Computed values

DFT-LDA predicts that NaI in Fm-3m has a mean linear thermal expansion coefficient at 300 K of 36.79 10⁻⁶/K, a mean Grüneisen parameter at 300 K of 1.744, a heat capacity at constant pressure at 300 K of 51.62 J/(mol K) and an entropy at 298.15 K of 94.34 J/(mol K). In the lab, NaI (Fm-3m) shows a linear thermal expansion coefficient of 45 10⁻⁶/K (295 K, compiled room-temperature measurements), a Grüneisen parameter of 1.59 (298.15 K, thermodynamic), a heat capacity of 52.1 J/(mol K) (298.15 K, evaluated compilation) and a standard entropy of 98.5 J/(mol K) (298 K).